HSE06 gives Sr3Ca5Te8 [R-3m] a theoretical lowest direct bandgap of 2.32 eV, a theoretical electronic band gap E$_g$ with SOC included of 2.02 eV and a theoretical minimum direct band gap with spin-orbit coupling of 2.02 eV.
HSE06 predicts that B$_5$C$_2$ [Pnma] has a theoretical lowest direct bandgap of 3.94 eV.
r²SCAN gives NaAm(CO$_3$)$_2$ [Pmc2$_1$] a theoretical lowest direct bandgap of 0.69 eV and a theoretical electronic band gap E$_g$ with SOC included of 0.46 eV.
HSE06 gives AuAsOS [P2$_1$] a theoretical lowest direct bandgap of 2.90 eV, a theoretical electronic band gap E$_g$ with SOC included of 2.74 eV and a theoretical minimum direct band gap with spin-orbit coupling of 2.76 eV.
r²SCAN+U+rVV10 gives PbFeBrCl$_4$ [P$\bar{1}$] a theoretical lowest direct bandgap of 2.05 eV and a theoretical electronic band gap E$_g$ with SOC included of 2.01 eV.
HSE06 predicts that Cs2MgPu2S6 [C2/m] has a theoretical lowest direct bandgap of 1.82 eV.
r²SCAN+D4 predicts that zircon LuVO$_4$ has a theoretical lowest direct bandgap of 3.33 eV. Experimentally, it has a band gap of 3.87 eV (luminescence excitation spectra).
HSE06 gives GaO [P42/m] a theoretical lowest direct bandgap of 3.79 eV.
r²SCAN predicts that LaSF [P4/nmm] has a theoretical lowest direct bandgap of 1.87 eV. Experimentally, it has an optical gap of 3.0 eV (tetragonal, PbFCl type, diffuse reflectance).
HSE06 gives RbCu$_2$I$_3$ [Pnma] a theoretical lowest direct bandgap of 3.51 eV.
HSE06 predicts that Pb$_3$O$_4$ [P4$_2$/mbc] has a theoretical lowest direct bandgap of 2.16 eV, a theoretical electronic band gap E$_g$ with SOC included of 2.03 eV and a theoretical minimum direct band gap with spin-orbit coupling of 2.08 eV. As measured, it has a band gap of 2.14 eV (red lead).
HSE06 gives TiFeRuSi [F$\bar{4}$3m] a theoretical lowest direct bandgap of 1.77 eV and a theoretical electronic band gap E$_g$ with SOC included of 1.36 eV.
HSE06 predicts that K$_2$Pb(SeO$_3$)$_2$ [R$\bar{3}$m] has a theoretical lowest direct bandgap of 4.82 eV, a theoretical electronic band gap E$_g$ with SOC included of 4.03 eV and a theoretical minimum direct band gap with spin-orbit coupling of 4.43 eV.
HSE06 gives Ca$_3$(BO$_3$)As [P6$_3$/mmc] a theoretical lowest direct bandgap of 3.11 eV.
HSE06 predicts that Sr3Sn2O7 [Cmcm] has a theoretical lowest direct bandgap of 4.22 eV, a theoretical electronic band gap E$_g$ with SOC included of 4.10 eV and a theoretical minimum direct band gap with spin-orbit coupling of 4.22 eV.
HSE06 gives Bi$_3$InSe$_6$ [P2$_1$/m] a theoretical lowest direct bandgap of 1.26 eV, a theoretical electronic band gap E$_g$ with SOC included of 0.75 eV and a theoretical minimum direct band gap with spin-orbit coupling of 0.84 eV. In experiments on Bi1.5In0.5Se3 (alloy, R-3m), the band gap is 0.6 eV (film, optical).